C6H4Cl5NSTe2 (P-1, 38 atoms per cell, 296 K, diffraction) by measurement -> unit cell volume 690 Å³
Ce(AsRu)2 (I4/mmm, Z = 2, 300 K, powder XRD) by measurement -> unit cell volume 181 Å³